Calculated properties

formula, symmetry, case, method, volume per atom [Å³ per atom], experiment
gamma titanium aluminide, -, under 2 GPa pressure, PET-OMAD-S (machine-learned potential), 15, -
yttrium dodecaboride, "Fm-3m, No. 225", -, r2SCAN meta-GGA, 8, volume 8.11 Å³/atom (diffraction)
Rb2SBr6, "Fm-3m, No. 225", -, r2SCAN+rVV10, 31, -
Be2PN3, "Cmc21, No. 36", -, r2SCAN meta-GGA, 8, -
NbWMo2, "Fm-3m, No. 225", -, DFT (PBEsol), 16, -
KNiVSe3, "Cmcm, No. 63", -, r2SCAN meta-GGA, 22, -
SrCdAl, "Imma, No. 74", -, DFT (PBE), 26, -
gallium monochloride, "Fm-3m, No. 225", -, r2SCAN+D3, 29, -
KTlCl2, "P4/mmm, No. 123", -, r2SCAN+rVV10, 27, -
α-gallium, -, under 5 GPa pressure, DFT (PBE), 19, Ga (Cmce) at ambient pressure: volume 19.59 Å³/atom (diffraction)
NbRuSi, "F-43m, No. 216", -, r2SCAN meta-GGA, 17, -
SrAlGeH, "P3m1, No. 156", -, DFT-LDA, 18, -
CaCrO4, I41/amd, -, r2SCAN+rVV10, 13, volume 13.89 Å³/atom (diffraction)
dzharkenite (iron diselenide), -, -, r2SCAN meta-GGA, 16, FeSe2 (Pnnm): volume 16.61 Å³/atom (diffraction)
CuPt-ordered GaSb0.5As0.5, "R3m, No. 160", -, r2SCAN+rVV10, 25, -
VIrSb, "F-43m, No. 216", -, r2SCAN meta-GGA, 19, -